Compound & Symmetry & System & Functional & Remark & Volume [Å³ per atom] & experimental value \\
\hline
LaCl$_3$ & Fm$\bar{3}$m & - & DFT-r2SCAN & - & 23 & - \\
LaMo$_2$Si$_2$B & P4/mmm & - & DFT-r2SCAN & - & 17 & - \\
HfNiSi & F$\bar{4}$3m & at 8 GPa & DFT-PBE & - & 16 & - \\
white tin (Sn) & - & +3% biaxial strain in the (001) plane & SevenNet-0 (machine-learned potential) & - & 30 & unstrained Sn (I41/amd): volume = 27.06 Å³/atom (298 K, diffraction) \\
La5YIn2 & I4/mmm & - & DFT-PBEsol & - & 30 & - \\
NiFeO$_2$ & C2/m & - & r²SCAN+U+rVV10 & - & 10 & - \\
Li$_3$B$_5$O$_9$ & C2 & - & DFT-r2SCAN & - & 12 & - \\
sudburyite (PdSb) & P6$_3$/mmc & +3% biaxial strain in the (0001) plane & PBE+rVV10L & - & 21 & unstrained PdSb (P63/mmc): volume = 20.10 Å³/atom (diffraction) \\
InP & - & - & DFT-PBE & - & 27 & volume = 25.41 Å³/atom (diffraction) \\
AlB2-type TaB$_2$ & P6/mmm & - & DFT-PBEsol & - & 9 & volume = 8.90 Å³/atom (diffraction) \\
inverse spinel Mg$_2$SnO$_4$ & Imma & - & r²SCAN+rVV10 & - & 11 & - \\
Sr$_3$CaB$_8$O$_{16}$ & P$\bar{1}$ & - & DFT-r2SCAN & - & 11 & - \\
Cu$_3$TeS$_3$Br & R3m & - & DFT-r2SCAN & - & 21 & - \\
LiNdTiO4 & P4/nmm & - & DFT-HSE06 & - & 12 & - \\
Ca$_5$Rh$_9$B$_2$Bi$_2$ & P$\bar{6}$m2 & - & DFT-r2SCAN & - & 18 & - \\
Cu & - & at 8 GPa & MACE-MPA-0 (machine-learned potential) & - & 11 & Cu (Fm-3m) at ambient pressure: volume = 11.81 Å³/atom (diffraction) \\
Zr$_3$GeO$_7$ & R3m & - & DFT-r2SCAN & - & 12 & - \\
PdTi & P4/mmm & - & AM05 & - & 15 & PdTi (Pm-3m): volume = 16.08 Å³/atom (diffraction) \\
BeB$_2$O$_4$ & P2/c & - & r²SCAN+rVV10 & - & 11 & - \\
Hf$_3$Ge$_2$B$_4$ & Cmmm & no spin & DFT-PBE & - & 14 & - \\
3C-SiC & F$\bar{4}$3m & +3% biaxial strain in the (110) plane & SCAN & - & 11 & unstrained SiC (F-43m): volume = 10.35 Å³/atom (diffraction) \\
Ru$_3$Al$_2$B$_2$ & Cmmm & no spin & DFT-r2SCAN & - & 12 & - \\
TlCu$_2$VO$_4$ & P$\bar{4}$2$_1$c & - & DFT-r2SCAN & - & 16 & - \\
cubic CaF$_2$ & - & - & PET-MAD-S 1.6+D3(BJ) (machine-learned potential) & - & 13 & volume = 13.50 Å³/atom (100 K, diffraction) \\
Ba$_2$La$_2$Cu$_{13}$ & R$\bar{3}$m & - & DFT-r2SCAN & - & 22 & - \\
LaRh2Si2 & I4/mmm & - & DFT-PBEsol & - & 17 & - \\
B1 CsF & - & - & MACE-MPA-0 (machine-learned potential) & - & 28 & volume = 27.11 Å³/atom (diffraction) \\
La$_3$H$_7$ & P$\bar{3}$m1 & - & r²SCAN+rVV10 & - & 13 & - \\
Fe$_3$Ni$_2$ & C2/m & - & EAM (force field) & - & 12 & - \\
CsNiO$_3$ & P6$_3$/mmc & - & r²SCAN+U & - & 17 & - \\
tetragonal PbTiO3 & P4mm & +0.8% biaxial strain in the (001) plane & SevenNet-0 (machine-learned potential) & doubtful: it relaxed to a cell whose proportions differ from the given one's by over 8% & 14 & unstrained PbTiO3 (P4mm): volume = 12.62 Å³/atom (298 K, diffraction) \\
ordered InP$_{0.5}$As$_{0.5}$ & Cm & +2% uniaxial strain along [100] & GFN1-xTB (tight binding) & - & 27 & - \\